Simulation summary

Crystal  Space group  System  Functional  Result  observed
Pd4BiAs2  P42/mnm  -  DFT-r2SCAN  mean Bader basin volume (Pd) 17.6 Å³; mean Bader basin volume (Bi) 22.3 Å³; mean Bader basin volume (As) 16.1 Å³  -
tetragonal Mo2N(100)/orthorhombic MgB4(100) stack  -  -  r2SCAN+rVV10  shortest distance across 1.57 Å  -
TiNbTaN3  Cm  -  DFT-r2SCAN  electron-phonon coupling constant λ 0.423; electrons' mean free path at 300 K 3.380 nm  TiNbTaN3 (alloy, Fm-3m): electron–phonon coupling constant = 0.61 (by McMillan's formula, McMillan formula from Tc and calorimetric Debye temperature)
Ca2CdCl6  C2/m  -  r2SCAN+rVV10 shifted to the HSE06 gap  onset of direct absorption at 1 per μm 5.54 eV; theoretical onset above band gap 0.17 eV; onset of direct absorption at 10 per μm 6.33 eV; direct absorption at 589 nm 0.00 per μm; efficiency of an ideal solar cell 0.5 μm thick by direct absorption 0.0 %  -
CuMnO2F2  Cmmm  -  r2SCAN+U+rVV10  formation energy -1.7 eV per atom  -
ScPt2Cu  P4/mmm  -  DFT-r2SCAN  interband ε2 (0.5 eV) 5.2; interband ε2 (0.75 eV) 11; interband ε2 (1 eV) 16; interband ε2 (1.25 eV) 27; interband ε2 (1.5 eV) 46; interband ε2 (2 eV) 35  -
HfTiBiP  P-3m1  -  DFT-r2SCAN  interband ε2 (3 eV) 18; interband ε2 (5 eV) 8.6  -
cubic In2O3  -  Mg incorporated on the In sublattice adjacent to Zr incorporated on the In sublattice (Mg_In–Zr_In)  DFT-r2SCAN  binding energy (positive if they attract) (Mg_In(0) + Zr_In(+1) → Mg_In–Zr_In(+1)) 0.20 eV; binding energy (positive if they attract) (Mg_In(-1) + Zr_In(+1) → Mg_In–Zr_In(0)) 0.48 eV  -
beta-Ga2O3  C2/m  Sn on Ga's site next to interstitial O  DFT-HSE06  binding energy (positive if they attract) (Sn_Ga(+1) + O_i(+1) → Sn_Ga–O_i(+2)) -0.45 eV; binding energy (positive if they attract) (Sn_Ga(+1) + O_i(-2) → Sn_Ga–O_i(-1)) 1.23 eV  -
NiIr2Cu3  Pmmm  -  HSEsol  theoretical band gap 0.0 eV  -
AgCuAl2O4  P-6m2  (0001) surface, ending in half a plane of Ag over O  DFT-r2SCAN  work function 3.8 eV  -
ScPt2In  Cmcm  -  DFT-r2SCAN  width of hyperbolic range 0.00 eV; mean interband ε2 from 800 to 2500 nm 41  -